Calculated properties

Task: estimate the r2SCAN+rVV10 result for Ca₃ThTl₂Pb₆ [P-3m1].
Answer: B_0 43 GPa

Q: What does r²SCAN give for Mn3GaC [Pm-3m]?
A: The B_0 is 115 GPa.

Q: What does r²SCAN give for Ti₆PdGe₂ [P-62m]?
A: The B_0 is 134 GPa.

Q: What does r²SCAN give for Sr₂Zn₇Ga [P-4m2]?
A: The B_0 is 57 GPa.

Q: What does RPBE give for chalcopyrite-type zinc silicon phosphide?
A: The B_0 is 78 GPa.
Experimentally, ZnSiP2 (I-42d) has a bulk modulus of 97.5 GPa (powder).

Task: estimate the r2SCAN+U result for iron(II) tantalate (FeTa₂O₆) [P4₂/mnm].
Answer: B_0 206 GPa

Task: estimate the SevenNet-0+D3(BJ) (machine-learned potential) result for Be3HgS3Se [P3m1].
Answer: B_0 67 GPa

Q: What does r²SCAN give for MoAl5 [P6322]?
A: The B_0 is 133 GPa.

Q: What does r²SCAN give for CoNiPd₂Cu [I4mm]?
A: The B_0 is 185 GPa.

Q: What does r2SCAN+rVV10 give for LaY₂TaO₇ [Cmcm]?
A: The B_0 is 171 GPa.

Q: What does PBEsol give for BaRh₂Zn [R-3m]?
A: The B_0 is 80 GPa.

Task: estimate the r²SCAN result for PtZnGa [P4₂/mmc].
Answer: B_0 127 GPa

Task: estimate the r²SCAN result for GdNi₅ [P6/mmm].
Answer: B_0 163 GPa

Task: estimate the r²SCAN result for Ca3Ge9B36C [R3m].
Answer: B_0 159 GPa

Task: estimate the PET-OMat-S (machine-learned potential) result for Nd₂MnIr₂ [C2/m] (remark: doubtful).
Answer: B_0 100 GPa

Q: What does r²SCAN give for LaPd₆As₄ [P-6m2]?
A: The B_0 is 133 GPa.

Task: estimate the r²SCAN result for Na4SnO4 [P-1].
Answer: B_0 54 GPa

Q: What does HSE06 give for HfTaNbIr [F-43m]?
A: The B_0 is 215 GPa.

Q: What does PET-MAD-S 1.6 (machine-learned potential) give for Rh₂AgGa₂ [P4/mbm]?
A: The B_0 is 157 GPa.

Q: What does r²SCAN give for Ca₅Sn₂P₆ [Pbam]?
A: The B_0 is 53 GPa.

Task: estimate the r²SCAN result for Fe5Co4Ge [C2/m].
Answer: B_0 184 GPa

Q: What does r²SCAN give for Y₂Ir₃Zn [R-3m]?
A: The B_0 is 173 GPa.

Task: estimate the r²SCAN result for YNbCo₄B₄ [P4/mmm].
Answer: B_0 199 GPa

Q: What does SevenNet-l3i5 (machine-learned potential) give for L12 ZrIr₃?
A: The B_0 is 273 GPa.